Computed values

| Formula | Space group | Functional | Remark | Result | observed |
|---|---|---|---|---|---|
| danburite (CaSi2B2O8) | - | r2SCAN | - | bandgap pressure coefficient αP 49.1 meV/GPa; calculated derivative of the band gap with respect to ln V -5.34 eV; calculated dE_g^dir/d ln V -5.34 eV; bulk modulus of elasticity 109 GPa | bulk modulus = 113.6 GPa (danburite, single crystal, isothermal, K' fixed at 4, single-crystal X-ray diffraction) |
| tetragonal TbBi2O4I | P4/mmm, no. 123 | r2SCAN | 4f levels left out | bandgap pressure coefficient αP 103 meV/GPa; calculated derivative of the band gap with respect to ln V -6.82 eV; calculated dE_g^dir/d ln V -7.55 eV; bulk modulus of elasticity 66.0 GPa | - |
| MgInAlSe4 | I-4 | r2SCAN+rVV10 | - | bandgap pressure coefficient αP 96.8 meV/GPa; calculated derivative of the band gap with respect to ln V -3.46 eV; calculated dE_g^dir/d ln V -2.21 eV; bulk modulus of elasticity 35.7 GPa | - |
| monoclinic Zn(N3)2 | C2, no. 5 | r2SCAN | - | bandgap pressure coefficient αP -125 meV/GPa; calculated derivative of the band gap with respect to ln V 2.53 eV; calculated dE_g^dir/d ln V 2.73 eV; bulk modulus of elasticity 20.3 GPa | - |
| alpha-AlO(OH) | - | r2SCAN | - | bandgap pressure coefficient αP 85.3 meV/GPa; calculated derivative of the band gap with respect to ln V -12.9 eV; calculated dE_g^dir/d ln V -12.9 eV; bulk modulus of elasticity 151 GPa | bulk modulus = 145.3 GPa (ultrasonics by Haussühl) |
| Ba6Ru3O12Cl2 | P-3m1 | r2SCAN | - | bandgap pressure coefficient αP -8.4 meV/GPa; calculated derivative of the band gap with respect to ln V 0.50 eV; calculated dE_g^dir/d ln V 0.36 eV; log-log slope of magnetic moment versus volume 0.20; bulk modulus of elasticity 59.9 GPa | - |
| triclinic Ag2NiTeO6 | P-1, no. 2 | r2SCAN+U | - | bandgap pressure coefficient αP -4.0 meV/GPa; calculated derivative of the band gap with respect to ln V 0.34 eV; log-log slope of magnetic moment versus volume 0.14; bulk modulus of elasticity 86.0 GPa | - |
| cubic Dy2Sn2O7 | Fd-3m, no. 227 | r2SCAN | 4f levels left out | bandgap pressure coefficient αP 37.2 meV/GPa; calculated derivative of the band gap with respect to ln V -7.08 eV; calculated dE_g^dir/d ln V -7.08 eV; bulk modulus of elasticity 190 GPa | - |
| Au2ScO4 | C2/c | r2SCAN | - | bandgap pressure coefficient αP -2.1 meV/GPa; calculated derivative of the band gap with respect to ln V 0.35 eV; calculated dE_g^dir/d ln V 0.66 eV; log-log slope of magnetic moment versus volume 0.20; bulk modulus of elasticity 164 GPa | - |
| triclinic Cd3(BO3)2 | P-1, no. 2 | r2SCAN | - | bandgap pressure coefficient αP 29.2 meV/GPa; calculated derivative of the band gap with respect to ln V -3.08 eV; bulk modulus of elasticity 105 GPa | - |
| tetragonal NbOCl3 | P-421m, no. 113 | r2SCAN+rVV10 | - | bandgap pressure coefficient αP -65.5 meV/GPa; calculated derivative of the band gap with respect to ln V 0.98 eV; calculated dE_g^dir/d ln V 1.01 eV; bulk modulus of elasticity 15.0 GPa | - |
| orthorhombic BaNiSc2S4 | Cmcm, no. 63 | r2SCAN | - | bandgap pressure coefficient αP -23.5 meV/GPa; calculated derivative of the band gap with respect to ln V 1.93 eV; calculated dE_g^dir/d ln V 1.04 eV; bulk modulus of elasticity 82.2 GPa | - |
| tetragonal CaAgF4 | I41/a, no. 88 | r2SCAN | - | bandgap pressure coefficient αP 0.4 meV/GPa; calculated derivative of the band gap with respect to ln V -0.02 eV; calculated dE_g^dir/d ln V -0.50 eV; log-log slope of magnetic moment versus volume -0.13; bulk modulus of elasticity 53.9 GPa | - |
| triclinic MnN | P-1, no. 2 | r2SCAN | - | bandgap pressure coefficient αP 19.0 meV/GPa; calculated derivative of the band gap with respect to ln V -1.54 eV; calculated dE_g^dir/d ln V -2.30 eV; log-log slope of magnetic moment versus volume 0.34; bulk modulus of elasticity 81.0 GPa | MnN (I4/mmm): bulk modulus = 173 GPa (powder, X-ray diffraction in a diamond anvil cell) |
| tetragonal AgMn2InSe4 | I-42m, no. 121 | r2SCAN+rVV10 | - | bandgap pressure coefficient αP 38.5 meV/GPa; calculated derivative of the band gap with respect to ln V -2.09 eV; calculated dE_g^dir/d ln V -2.09 eV; log-log slope of magnetic moment versus volume 0.21; bulk modulus of elasticity 54.3 GPa | - |
| PdSnTe3 | C2/m | r2SCAN+rVV10 | - | bandgap pressure coefficient αP -178 meV/GPa; calculated derivative of the band gap with respect to ln V 3.94 eV; calculated dE_g^dir/d ln V 2.39 eV; bulk modulus of elasticity 22.1 GPa | - |
| orthorhombic Ge4Se9 | Pca21, no. 29 | r2SCAN+rVV10 | - | bandgap pressure coefficient αP -109 meV/GPa; calculated derivative of the band gap with respect to ln V 1.31 eV; calculated dE_g^dir/d ln V 1.31 eV; bulk modulus of elasticity 12.0 GPa | - |
| AgNiO(AsO4) | P-1 | r2SCAN+U | - | bandgap pressure coefficient αP 3.3 meV/GPa; calculated derivative of the band gap with respect to ln V -0.22 eV; calculated dE_g^dir/d ln V -0.40 eV; log-log slope of magnetic moment versus volume 0.41; bulk modulus of elasticity 66.0 GPa | - |
| monoclinic TlAlS2 | C2/c, no. 15 | r2SCAN+rVV10 | - | bandgap pressure coefficient αP -77.3 meV/GPa; calculated derivative of the band gap with respect to ln V 3.10 eV; calculated dE_g^dir/d ln V 2.89 eV; bulk modulus of elasticity 40.1 GPa | - |
| monoclinic TaMoS4 | Pm, no. 6 | r2SCAN+rVV10 | - | bandgap pressure coefficient αP -33.0 meV/GPa; calculated derivative of the band gap with respect to ln V 1.33 eV; calculated dE_g^dir/d ln V 0.72 eV; log-log slope of magnetic moment versus volume 2.04; bulk modulus of elasticity 40.2 GPa | - |
| apatite-type Sr5V3O12Cl | - | r2SCAN | - | bandgap pressure coefficient αP 10.0 meV/GPa; calculated derivative of the band gap with respect to ln V -0.58 eV; calculated dE_g^dir/d ln V -0.04 eV; bulk modulus of elasticity 57.4 GPa | - |
| CdSc2S4 | Fd-3m | r2SCAN | - | bandgap pressure coefficient αP -15.1 meV/GPa; calculated derivative of the band gap with respect to ln V 1.16 eV; calculated dE_g^dir/d ln V 1.16 eV; bulk modulus of elasticity 76.9 GPa | - |
| triclinic NiPS4 | P-1, no. 2 | r2SCAN+rVV10 | - | bandgap pressure coefficient αP -107 meV/GPa; calculated derivative of the band gap with respect to ln V 1.08 eV; calculated dE_g^dir/d ln V 0.78 eV; log-log slope of magnetic moment versus volume 0.37; bulk modulus of elasticity 10.1 GPa | - |
| perovskite-type RbNbO3 | Amm2, no. 38 | r2SCAN | - | bandgap pressure coefficient αP -83.2 meV/GPa; calculated derivative of the band gap with respect to ln V 6.54 eV; calculated dE_g^dir/d ln V 6.99 eV; bulk modulus of elasticity 78.6 GPa | - |